First-principles data

La2Rh2Cd (space group P4/mbm, No. 127) | r²SCAN | E_hull: 51 meV/atom | cohesive energy of the solid: 4.63 eV/atom | density of states at the Fermi energy: 0.66 per eV per atom | bare linear specific-heat coefficient γ_b: 7.80 mJ/(mol K²) | calculated density: 8.49 g/cm³
FeTa4O11 (space group C2221, No. 20), element: Fe | a learned potential, harmonic, at constant volume, on a structure that the potential relaxed and DFT didn't | constant-volume heat capacity C_V at 298 K (MLIP, harmonic approximation): 298 J/(mol K)
HfCoAs (001) (space group Pnma, No. 62), 10.7 Å film | PBEsol+DMFT | electronic heat capacity coefficient: 4.311 mJ/(mol K²)
bismuth oxyselenide (Bi2O2Se) (space group I4/mmm, No. 139) | r²SCAN | S_vib(50 K): 32.5 J/(mol K) | S_vib(100 K): 74.0 J/(mol K) | S_vib(200 K): 134.5 J/(mol K) | S_vib(298 K): 177.5 J/(mol K) | S_vib(600 K): 259.5 J/(mol K) | S_vib(1000 K): 322.5 J/(mol K); vs experimental value: standard entropy = 179.9 J/(mol K) (298 K, temperature dependence of measured decomposition pressure)
amorphous In53Al30Ga11Si6 oxide | r2SCAN+rVV10 (remark: a learned potential made the glass) | vibrational entropy (300 K): 2.29 k_B per atom | E_ZPE: 73.3 meV/atom
gamma-lithium metaborate (LiBO2) | r²SCAN | isochoric molar heat capacity at 50 K: 1.6 J/(mol K) | isochoric molar heat capacity at 100 K: 9.6 J/(mol K) | isochoric molar heat capacity at 200 K: 33.6 J/(mol K) | isochoric molar heat capacity at 298 K: 53.2 J/(mol K) | isochoric molar heat capacity at 600 K: 82.0 J/(mol K) | isochoric molar heat capacity at 1000 K: 92.4 J/(mol K); vs experimental value: LiBO2 (P21/c): heat capacity = 59.8 J/(mol K) (298.15 K)
Mg2Ir6B (space group Fm-3m) | r²SCAN | E_hull: 43 meV/atom | cohesive energy of the solid: 6.13 eV/atom | density of states at the Fermi energy: 0.71 per eV per atom | bare linear specific-heat coefficient γ_b: 15.12 mJ/(mol K²) | calculated density: 16.04 g/cm³ | heat of formation with spin-orbit effects included: -0.294 eV/atom
Mg7Zn2In2 (space group C2/m, No. 12) | r²SCAN | E_hull: 76 meV/atom | cohesive energy of the solid: 1.84 eV/atom | density of states at the Fermi energy: 0.36 per eV per atom | bare linear specific-heat coefficient γ_b: 9.3 mJ/(mol K²) | calculated density: 3.78 g/cm³
YbCd(OH)2Cl2 (space group P3m1, No. 156) | r2SCAN+rVV10 | E_hull: 55 meV/atom | cohesive energy of the solid: 3.90 eV/atom | density of states at the Fermi energy: 0.45 per eV per atom | bare linear specific-heat coefficient γ_b: 8.48 mJ/(mol K²) | calculated density: 5.28 g/cm³ | heat of formation with spin-orbit effects included: -1.828 eV/atom
LaMnO3 (space group R-3c) | r2SCAN+U | E_hull: 0.0 meV/atom | density of states at the Fermi energy: 0.10 per eV per atom | bare linear specific-heat coefficient γ_b: 1.25 mJ/(mol K²) | calculated density: 6.65 g/cm³; vs experimental value: density = 6.785 g/cm³ (trigonal R-3c, polycrystal, XRD Rietveld)
CaMgSb (space group I4/mmm, No. 139) | r²SCAN | lowest optical-branch frequency at the BZ center (negative for an imaginary mode): 75.10 cm-1 | isotropically averaged linear thermal expansion coefficient (TEC) at room temperature: 16.30 ppm/°C | Grüneisen γ(300 K): 1.530 | Cp (300 K): 73.35 J/(mol K) | S_298.15: 106.95 J/(mol K)
amorphous W71Mg29 | r²SCAN (remark: a learned potential made the glass; the alloy has partly unmixed; some cells are partly ordered) | vibrational entropy (300 K): 4.23 k_B per atom | E_ZPE: 30.1 meV/atom
YRuSi3 (space group I4mm) | r²SCAN | E_hull: 37 meV/atom | cohesive energy of the solid: 5.58 eV/atom | density of states at the Fermi energy: 0.36 per eV per atom | bare linear specific-heat coefficient γ_b: 4.20 mJ/(mol K²) | calculated density: 5.37 g/cm³
Ba3PaO6 (space group R-3, No. 148) | r²SCAN | E_hull: 74 meV/atom | cohesive energy of the solid: 6.08 eV/atom | density of states at the Fermi energy: 0.44 per eV per atom | bare linear specific-heat coefficient γ_b: 10.5 mJ/(mol K²) | calculated density: 5.95 g/cm³ | heat of formation with spin-orbit effects included: -3.167 eV/atom
MnFeCo6 (space group Amm2) | r²SCAN | E_hull: 10 meV/atom | cohesive energy of the solid: 4.64 eV/atom | density of states at the Fermi energy: 0.70 per eV per atom | bare linear specific-heat coefficient γ_b: 13.20 mJ/(mol K²) | calculated density: 8.49 g/cm³
Ti4Si3GeTe4 (space group I-42m) | PBEsol+DMFT | electronic heat capacity coefficient: 1.46 mJ/(mol K²)
La2PdZn3 (space group Pmm2, No. 25) | r²SCAN | E_hull: 20 meV/atom | cohesive energy of the solid: 3.27 eV/atom | density of states at the Fermi energy: 0.70 per eV per atom | bare linear specific-heat coefficient γ_b: 9.90 mJ/(mol K²) | calculated density: 7.07 g/cm³
KNi2S2 (space group I4/mmm, No. 139) | PBEsol+DMFT at 600 K with a fixed double counting, paramagnetic | paramagnetic DMFT band gap: 0.0 eV | DFT+DMFT mass enhancement factor: 1.78 | DMFT Sommerfeld coefficient C_el/T per formula unit: 25.3 mJ/(mol K²) | largest DMFT instantaneous on-site magnetic moment (z component): 1.08 μ_B | largest long-lived local moment along one axis in paramagnetic DMFT: 0.33 μ_B; vs experimental value: band gap = 0 eV (a metal, no gap), Sommerfeld coefficient = 68 mJ/(mol K²) (from 1.8 to 20 K, from the heat capacity, on a polycrystal)
B20 RuGe (space group P213) | r²SCAN | specific heat c at room temperature: 0.271 J g⁻¹ K⁻¹ | electronic part of the specific heat: 0.4 J/(mol K)
Ti2PdAl8 (space group P4/mmm, No. 123) | PBEsol+DMFT | electronic heat capacity coefficient: 15.42 mJ/(mol K²)
Ra3TiS5 (space group I4/mcm, No. 140) | r2SCAN+rVV10 | S_vib(50 K): 60.3 J/(mol K) | S_vib(100 K): 145.8 J/(mol K) | S_vib(200 K): 266.4 J/(mol K) | S_vib(298 K): 347.4 J/(mol K) | S_vib(600 K): 497.7 J/(mol K) | S_vib(1000 K): 611.1 J/(mol K)
La2Rh4PtGe3 (space group P-4m2, No. 115) | r²SCAN | E_hull: 102 meV/atom | cohesive energy of the solid: 5.56 eV/atom | density of states at the Fermi energy: 0.56 per eV per atom | bare linear specific-heat coefficient γ_b: 13.3 mJ/(mol K²) | calculated density: 9.77 g/cm³ | heat of formation with spin-orbit effects included: -0.862 eV/atom
NiIrAs (space group P4/nmm, No. 129) | r²SCAN | E_hull: 189 meV/atom | cohesive energy of the solid: 4.98 eV/atom | density of states at the Fermi energy: 0.11 per eV per atom | bare linear specific-heat coefficient γ_b: 0.81 mJ/(mol K²) | calculated density: 13.59 g/cm³ | heat of formation with spin-orbit effects included: -0.074 eV/atom
Au5Sn with Pt on 6 of 20 Au sites and Zn on 1 of 4 Sn sites | r²SCAN (remark: it fails the test of stability) | volumetric change from elements to compound: -3.43 % | Δ_fH: -0.1005 eV/atom | ΔE vs. competing phases: 0.1345 eV/atom